Calculated properties

We ran r²SCAN0 on bcc barium and found that its Debye temperature is 104 K. When it is measured, the Debye temperature is 110 K (low temperature).

When hcp scandium is calculated with r²SCAN0, the Debye temperature is 442 K. Experimentally, Sc (P63/mmc) has a Debye temperature of 360 K (compiled low-temperature limit).